- β-cobaltous sulfate: PBE+U net magnetic moment μ 0.0 Bohr magnetons per atom
- A-site-ordered perovskite BaLaCo₂O₆: r²SCAN net magnetic moment μ 0.5 Bohr magnetons per atom; vs observed: saturation moment per atom = 0.3 μB (5 K, SQUID magnetometry)
- Ba2WO5 [P4mm]: r²SCAN net magnetic moment μ 0.0 Bohr magnetons per atom
- Ge1 S4 [No. 141]: r2SCAN+rVV10 net magnetic moment μ 0.0 Bohr magnetons per atom
- Ba1 O6 Ru2 Sr1 [No. 225]: GGA-PBEsol net magnetic moment μ 0.3 Bohr magnetons per atom
- Hg2 I1 Na1 O2 [No. 66]: r2SCAN+rVV10 net magnetic moment μ 0.0 Bohr magnetons per atom
- MgPd2Cu [Fm-3m]: r²SCAN net magnetic moment μ 0.0 Bohr magnetons per atom
- K1 Pb2 [No. 74]: r²SCAN net magnetic moment μ 0.0 Bohr magnetons per atom
- Ba1 Ge1 Hg1 S4 [No. 40]: r2SCAN+rVV10 net magnetic moment μ 0.0 Bohr magnetons per atom
- K1 Ni1 O4 Ru1 [No. 2]: r2SCAN+U (remark: the magnetic order is undecided) net magnetic moment μ 0.1 Bohr magnetons per atom
- Gd1 Mg7 [No. 63]: GGA-PBE net magnetic moment μ 0.0 Bohr magnetons per atom
- Ba2 Ge3 Ra3 [No. 108]: r²SCAN (remark: the magnetic order is undecided) net magnetic moment μ 0.0 Bohr magnetons per atom
- Cl6 Sc1 Y1 [No. 146]: r2SCAN+rVV10 net magnetic moment μ 0.0 Bohr magnetons per atom
- Mg(SCN)₂ (magnesium dithiocyanate) [No. 12]: r²SCAN net magnetic moment μ 0.0 Bohr magnetons per atom
- Cl2 O5 Zr1 [No. 5]: r²SCAN net magnetic moment μ 0.0 Bohr magnetons per atom
- K₃SbSe₄ (potassium tetraselenoantimonate) [No. 36]: GGA-PBE net magnetic moment μ 0.0 Bohr magnetons per atom
- Ca1 Mg1 Pb2 [No. 225]: GGA-PBEsol net magnetic moment μ 0.0 Bohr magnetons per atom
- B2 Co3 Ta1 [No. 166]: GGA-PBE net magnetic moment μ 0.0 Bohr magnetons per atom
- HeHg2SbF6 [P-1]: r2SCAN+rVV10 net magnetic moment μ 0.0 Bohr magnetons per atom
- C2 Cl2 Cr2 Ti1 [No. 164]: r2SCAN+rVV10 net magnetic moment μ 0.0 Bohr magnetons per atom
- RbPbCl₃ (rubidium lead trichloride) [No. 173]: r2SCAN+rVV10 net magnetic moment μ 0.0 Bohr magnetons per atom
- LuIrSn [F-43m]: r²SCAN net magnetic moment μ 0.0 Bohr magnetons per atom
- As1 Se3 Ti3 [No. 176]: r²SCAN net magnetic moment μ 0.1 Bohr magnetons per atom
- Cl1 Cs1 F1 I1 [No. 160]: r²SCAN net magnetic moment μ 0.0 Bohr magnetons per atom